[DFT (r2SCAN)] Li3NdSe3 (space group No. 148) (remark: 4f moments left out): net magnetization = 0.00 μB/atom
[r2SCAN+rVV10] PtInS4 (space group No. 164): net magnetization = 0.00 μB/atom
[DFT (r2SCAN)] Rb7Mg3Os2Ta2O12F9 (space group P4/nmm): net magnetization = 0.00 μB/atom
[DFT (r2SCAN)] VCr2C2 (space group No. 63): net magnetization = 0.00 μB/atom
[r2SCAN+rVV10] CrFe3As3 (space group No. 11) (remark: the magnetic order is undecided): net magnetization = 1.58 μB/atom
[DFT-PBEsol] MnPtSi2 (space group P21/m): net magnetization = 0.00 μB/atom
[r2SCAN+U] SrMo3O6(PO4)2 (space group No. 11): net magnetization = 0.00 μB/atom
[r2SCAN+U] LaNpF6 (space group No. 38): net magnetization = 0.50 μB/atom
[DFT (r2SCAN)] Fe6Ga2C (space group No. 123): net magnetization = 0.61 μB/atom
[DFT (r2SCAN)] HfRhIn (space group No. 189): net magnetization = 0.03 μB/atom
[DFT (r2SCAN)] Ga24NbB7N32 (space group P1): net magnetization = 0.00 μB/atom
[DFT-PBEsol] InCoF6 (space group No. 148): net magnetization = 0.50 μB/atom
[DFT (r2SCAN)] Ba3MgZn3 (space group No. 63): net magnetization = 0.05 μB/atom
[DFT (r2SCAN)] La3Al2I4 (space group P-3m1): net magnetization = 0.07 μB/atom
[r2SCAN+rVV10] FrCeAgTe3 (space group No. 11): net magnetization = 0.00 μB/atom
[DFT (r2SCAN)] CoAg4Cu3 (space group No. 156), +1.5% biaxial strain in the (10-10) plane: net magnetization = 0.24 μB/atom
[DFT (r2SCAN)] BaAu3Ge (space group P4/nmm): net magnetization = 0.00 μB/atom
[hybrid DFT (HSE06)] Y2UC3 (space group C2/m): net magnetization = 0.00 μB/atom
[DFT (r2SCAN)] Fe3Ga (space group I4/mmm): net magnetization = 1.89 μB/atom
[DFT (r2SCAN)] CaIr2Sn (space group No. 63): net magnetization = 0.00 μB/atom
[DFT (r2SCAN)] SrRuSb2 (space group No. 63): net magnetization = 0.00 μB/atom
[r2SCAN+U] Cs2Cu2Si8O19 (space group No. 11): net magnetization = 0.00 μB/atom
[DFT (r2SCAN)] Zn3Ta6N4 (space group No. 166): net magnetization = 0.00 μB/atom
[r2SCAN+rVV10] PtNi (space group No. 166), +1% biaxial strain in the (11-20) plane: net magnetization = 0.56 μB/atom [measured: unstrained Ni0.5Pt0.5 (alloy, Fm-3m): saturation moment per atom = 0.22 μB (average moment per atom)]
[r2SCAN+U] NaInWF6 (space group P-31c): net magnetization = 0.22 μB/atom
[DFT (r2SCAN)] YRh3P (space group No. 107): net magnetization = 0.00 μB/atom
[r2SCAN+rVV10] K2UNp2Te6 (space group No. 12): net magnetization = 0.91 μB/atom
[DFT (r2SCAN)] MnS (space group No. 194): net magnetization = 0.00 μB/atom
[HSEsol] Yb2NiPdSb2 (space group No. 115) (remark: doubtful: the run may have ended in a false, metastable or unconverged electronic or spin state): net magnetization = 0.05 μB/atom
[OFR2] Re2CoGa (space group No. 216): net magnetization = 0.45 μB/atom
[DFT (r2SCAN)] Sr4Zn2Ge (space group No. 62): net magnetization = 0.00 μB/atom
[DFT (r2SCAN)] Nb6C5N (space group C2/m): net magnetization = 0.00 μB/atom